Simulation summary

TiW in Cmmm by r2SCAN+DMFT at 600 K with a fixed double counting, paramagnetic -> paramagnetic DMFT band gap 0.0 eV, m*/m_band (DMFT) 1.13, Sommerfeld parameter γ per f.u. in dynamical mean-field theory (DMFT) 7.4 mJ/(mol K²), instantaneous local moment (DFT+DMFT) 1.6 μ_B, DMFT persistent local moment 0.19 μ_B
HfMn₃ in P3m1 by r2SCAN+DMFT at 600 K with a fixed double counting, paramagnetic -> paramagnetic DMFT band gap 0.0 eV, largest instantaneous local magnetic moment along one axis from DMFT 3.77 μ_B, largest long-time local moment (z component, paramagnetic DMFT) 3.60 μ_B
Ni₂Pd₇Te in C2/m, double counting: fixed, bands: pbesol, kelvin: 600 by PBEsol+DMFT at 600 K with a fixed double counting, paramagnetic -> paramagnetic DMFT band gap 0.0 eV, m*/m_band (DMFT) 1.87, Sommerfeld parameter γ per f.u. in dynamical mean-field theory (DMFT) 75.5 mJ/(mol K²), largest long-time local moment (z component, paramagnetic DMFT) 0.68 μ_B, largest instantaneous local magnetic moment along one axis from DMFT 1.07 μ_B
Fe10AlB3 in Fm-3m by PBEsol+DMFT at 600 K with a fixed double counting, paramagnetic -> paramagnetic DMFT band gap 0.0 eV, m*/m_band (DMFT) 2.85, Sommerfeld parameter γ per f.u. in dynamical mean-field theory (DMFT) 292.5 mJ/(mol K²), largest instantaneous local magnetic moment along one axis from DMFT 2.17 μ_B, largest long-time local moment (z component, paramagnetic DMFT) 1.35 μ_B
V2Cr2C3 in R-3m, double counting: fixed, bands: r2scan, kelvin: 600 by r2SCAN+DMFT at 600 K with a fixed double counting, paramagnetic -> paramagnetic DMFT band gap 0.0 eV, m*/m_band (DMFT) 1.31, Sommerfeld parameter γ per f.u. in dynamical mean-field theory (DMFT) 11.9 mJ/(mol K²), largest long-time local moment (z component, paramagnetic DMFT) 0.32 μ_B, largest instantaneous local magnetic moment along one axis from DMFT 1.97 μ_B
trüstedtite (Ni₃Se₄), double counting: fixed, bands: r2scan, kelvin: 600 by r2SCAN+DMFT at 600 K with a fixed double counting, paramagnetic -> paramagnetic DMFT band gap 0.0 eV, m*/m_band (DMFT) 1.31, Sommerfeld parameter γ per f.u. in dynamical mean-field theory (DMFT) 14.3 mJ/(mol K²), largest long-time local moment (z component, paramagnetic DMFT) 0.14 μ_B, largest instantaneous local magnetic moment along one axis from DMFT 1.11 μ_B; vs expt.: Ni3Se4 (C2/m): band gap = 0 eV (metallic, no gap)
NbCo₂ in Immm, double counting: fixed, bands: r2scan, kelvin: 600 by r2SCAN+DMFT at 600 K with a fixed double counting, paramagnetic -> paramagnetic DMFT band gap 0.0 eV, largest long-time local moment (z component, paramagnetic DMFT) 0.35 μ_B, largest instantaneous local magnetic moment along one axis from DMFT 1.71 μ_B; vs expt.: NbCo2 (MgCu2 type, Fd-3m): band gap = 0 eV (a metal, no gap)
NiTi₆N₇ in R3̄ by PBEsol+DMFT at 600 K with a fixed double counting, paramagnetic -> paramagnetic DMFT band gap 0.0 eV, m*/m_band (DMFT) 2.96, Sommerfeld parameter γ per f.u. in dynamical mean-field theory (DMFT) 71.6 mJ/(mol K²), largest instantaneous local magnetic moment along one axis from DMFT 1.46 μ_B, largest long-time local moment (z component, paramagnetic DMFT) 1.25 μ_B
Fe₃Ge in Pm3̄m by r2SCAN+DMFT at 600 K with a fixed double counting, paramagnetic -> paramagnetic DMFT band gap 0.0 eV, largest instantaneous local magnetic moment along one axis from DMFT 2.27 μ_B, largest long-time local moment (z component, paramagnetic DMFT) 1.67 μ_B
Pr₃Co₃Ga in Cmcm by r2SCAN+DMFT at 600 K with a fixed double counting, paramagnetic (remark: 4f levels left out; 4f moments left out) -> paramagnetic DMFT band gap 0.0 eV, m*/m_band (DMFT) 1.50, Sommerfeld parameter γ per f.u. in dynamical mean-field theory (DMFT) 37.3 mJ/(mol K²), instantaneous local moment (DFT+DMFT) 1.476 μ_B, DMFT persistent local moment 0.44 μ_B
V₂Fe₃RuBeSi in Pmm2, u: 1.0, j: 0.1, double counting: fixed, bands: pbesol, kelvin: 600 by PBEsol+DMFT at 600 K with U = 1 eV, J = 0.1 eV and a fixed double counting, paramagnetic -> paramagnetic DMFT band gap 0.0 eV, largest long-time local moment (z component, paramagnetic DMFT) 0.03 μ_B, largest instantaneous local magnetic moment along one axis from DMFT 1.55 μ_B
SrLa₃Ni₂N₄ in Amm2, double counting: fixed, bands: pbesol, kelvin: 600 by PBEsol+DMFT at 600 K with a fixed double counting, paramagnetic -> paramagnetic DMFT band gap 0.0 eV, m*/m_band (DMFT) 2.08, Sommerfeld parameter γ per f.u. in dynamical mean-field theory (DMFT) 32.3 mJ/(mol K²), largest long-time local moment (z component, paramagnetic DMFT) 0.52 μ_B, largest instantaneous local magnetic moment along one axis from DMFT 1.11 μ_B